First-principles data

DFT-r2SCAN predicts that LiTiMoO$_{4}$ (Cmcm) has a mean spins with what they induce (Mo) of 2.79 μB.
r²SCAN+rVV10 predicts that C3H14FInN2O6P2 (P-1) has a volume of 8.8 Å³/atom. In the lab, C3H14FInN2O6P2 (P-1) shows a volume of 9.14 Å³/atom (293 K, diffraction).